Crystal & Space group & System & Functional & Remark & Result & experiment \\
\hline
LiAlSi(110) covered by SrBiO$_3$(010) & - & - & r2SCAN+rVV10 & - & work of separation per unit area 3.07 J m⁻²; shortest interatomic distance across the interface 1.69 angstrom; interfacial dipole 0.31 eV & - \\
HfTiN$_2$ & R$\bar{3}$m, #166 & - & PBEsol with spin–orbit coupling & - & maximum phonon energy 70 meV & - \\
Mo$_4$GaGe & P4/mmm, #123 & - & PBEsol & - & density of states within about 0.2 eV of the Fermi energy 0.707 states/eV per atom; isotropic shear modulus μ (Hill approximation) 86.62 GPa; E$_{VRH}$ 230.1 GPa; elastic stiffness c11 353.1 GPa; elastic stiffness c12 150.1 GPa; elastic stiffness c13 166.9 GPa & - \\
La2ZnPdO6 & P21/c & Zn on La's site, in equilibrium with the phases into which the crystal would decompose & r2SCAN with HSE06 band edges & - & energy of formation for net charge +1 with the electron chemical potential at the VBM 3.05 eV; energy of formation for net charge 0 with the electron chemical potential at the VBM 3.26 eV; energy of formation for net charge -1 with the electron chemical potential at the VBM 3.71 eV & - \\
(BBrCl$_2$)(BCl$_3$) & Pm, #6 & - & HSE06 & - & calculated minimum direct band gap 5.73 eV; calculated band gap in the presence of spin-orbit coupling 5.35 eV & - \\
FeNi$_2$Zn & P4/mmm, #123 & - & r2SCAN with spin–orbit coupling & - & m$_{orb}$(Ni) for M ∥ c 0.031 μB; μ$_{orb}$ of Ni (spins ∥ a) 0.030 μB & - \\
WMoSiGe3 & Cm & +1% uniaxial strain along [100], other dimensions held & r2SCAN & - & ⟨d$_{NN}$⟩ 2.644 angstrom; smallest first-neighbour distance of germanium 2.625 angstrom; maximum distance from Ge to its first-shell neighbors 2.770 angstrom & - \\
LuNpPO & Pmc2$_1$, #26 & - & r2SCAN & - & mean atoms-in-molecules (AIM) basin volume for Lu 16.7 Å3; mean atoms-in-molecules (AIM) basin volume for Np 25.3 Å3; mean atoms-in-molecules (AIM) basin volume for P 33.8 Å3; mean atoms-in-molecules (AIM) basin volume for O 14.6 Å3 & - \\
silver diphosphide (AgP$_2$) & P2$_1$/c, #14 & - & r2SCAN & - & softest optical mode frequency at q = 0 (negative if unstable) 53.08 cm^-1; average lattice thermal conductivity at 300 K 1.259 W/m-K; mean phonon thermal conductivity κ$_{ph}$ at 300 K, excluding phonon-isotope scattering 1.260 W/m-K & thermal conductivity 1.2 W/(m K) (polycrystal, 295 K, less the electrons' part, lattice part of the measured thermal conductivity) \\
Lu$_2$CBr$_2$ & P$\bar{3}$m1, #164 & - & r2SCAN+rVV10 & - & energy separation between the two highest valence bands 0.00 eV & - \\
TlThSe2Cl & P21/m & - & r2SCAN+rVV10 & - & hole eff. mass (a direction) 0.41 m0; hole effective mass along [010] 0.69 m0 & - \\
MoNi3 & Pmmn & - & r2SCAN & - & max. phonon frequency 289 cm^-1; mean phonon frequency 203 cm^-1; T$_D$ derived from the average phonon frequency 390 K; largest phonon band gap 0 cm^-1; energy of zero-point lattice vibrations 37.8 meV/atom; isochoric specific heat capacity (298 K) 0.337 J g⁻¹ K⁻¹ & - \\
Ba$_3$Pd$_2$As$_2$ & Immm, #71 & - & r2SCAN+rVV10 & - & mean atoms-in-molecules (AIM) basin volume for Ba 28.6 Å3; mean atoms-in-molecules (AIM) basin volume for Pd 25.3 Å3; mean atoms-in-molecules (AIM) basin volume for As 33.0 Å3 & - \\
Sr$_3$Co$_4$Sn$_4$ & I$\bar{4}$3m, #217 & - & r2SCAN with spin–orbit coupling & - & magnetocrystalline anisotropy constant -0.15 MJ/m³; MCA energy -0.060 meV per magnetic atom; spin-only magnetisation 0.15 T & - \\
NbRh$_2$ & I4/mmm, #139 & - & AM05 & - & density of states within about 0.2 eV of the Fermi energy 1.085 states/eV per atom; mean magnitude of the group velocity on the Fermi surface 4.428 10⁵ m/s & - \\
HfTi$_2$Fe$_3$Ir$_3$Ga$_3$ & Imm2, #44 & - & BEEF-vdW & - & calculated energy band gap 0.0 eV & - \\
C15 LuFe$_2$ & Fd$\bar{3}$m, #227 & - & r2SCAN with spin–orbit coupling & - & μ$_{orb}$ of Lu (spins ∥ a) -0.023 μB; μ$_{orb}$ of Fe (spins ∥ a) 0.031 μB & - \\
BaPtSb & P63/mmc & - & r2SCAN+rVV10 & - & barium electric field gradient (V$_{zz}$) -6.67 ×10²¹ V/m²; electric field gradient asymmetry η at the barium nucleus 0.00; Ba NQCC (absolute value) 38.1 MHz; max. NQR freq. (Ba) 19.0 MHz; antimony electric field gradient (V$_{zz}$) -16.2 ×10²¹ V/m²; electric field gradient asymmetry η at the antimony nucleus 0.00 & - \\
half-Heusler HoPtBi & - & - & HSE06 & - & undoped Seebeck coefficient at 300 K 43 μV K⁻¹; undoped Seebeck coefficient at 600 K 46 μV K⁻¹; undoped Seebeck coefficient at 900 K 43 μV K⁻¹ & - \\
cobalt monophosphide (CoP) & Cmc2$_1$, #36 & - & r2SCAN & - & real part of the dielectric function at 633 nm 9.8; imaginary relative permittivity (2nk) at 633 nm 24 & - \\
V$_4$SiC$_2$ & Cmcm, #63 & - & r2SCAN & - & modulus of rigidity 127 GPa; Young's modulus (Y) 324 GPa; ν 0.28; ρ 5.59 g/cm3; incompressibility K 242 GPa; A^U 0.74 & - \\
RuPt$_6$Zn & P4/mmm, #123 & - & r2SCAN & - & absorptive part of the interband relative permittivity at 3 eV 15; absorptive part of the interband relative permittivity at 5 eV 5.4 & - \\
Zr6Cu7Zn16 & Fm-3m & neutral Zn vacancy, site 32f at 0.12 0.12 0.12, Zn-rich & r2SCAN & ends as Cu on Zn's site beside a vacancy of Cu & formation enthalpy 1.2 eV & - \\
Cu$_5$P & C2/m, #12 & - & r2SCAN & - & hyperbolic bandwidth 0.00 eV; avg. Im ε$_{inter}$ for λ from 800 to 2500 nm 36 & - \\